Computed values

trigonal CoCuAl3 (P3m1, trigonal) by DFT (PBEsol) (remark: without LO-TO splitting) → highest optical phonon frequency at Γ 386 cm⁻¹
tetragonal Ti2CuAl (P4/mmm, tetragonal) by DFT (r2SCAN) → lowest ω_opt(Γ) (< 0 if imaginary) 157.8 cm⁻¹, ρab (phonon-limited, 300 K) 29.37 μΩ·cm, 300 K lattice-scattering resistivity along c 48.36 μΩ·cm, electron-phonon coupling parameter 0.392, electronic mean free path ℓ at room temperature 4.600 nm
scheelite-type HfGeO4 by DFT (PBEsol) → ρ 8.550 g/cm3, average nearest-neighbor distance 1.836 Å, lattice parameter a 4.843 Å, mean distance between the hafnium site and the 8 closest atoms 2.176 Å; vs measured: a = 4.862, c = 10.497 Å
rhombohedral ordered Si0.5Ge0.5 (R-3m, rhombohedral) by PET-OMAD-S (machine-learned potential) → elastic modulus C44 39.13 GPa, νH 0.255, hardness (Vickers, empirical estimate) 6.739 GPa, polycrystalline longitudinal sound velocity 5.876 km/s, S-wave velocity of the polycrystalline material 3.369 km/s, Debye temperature ΘD from the average sound velocity 402.2 K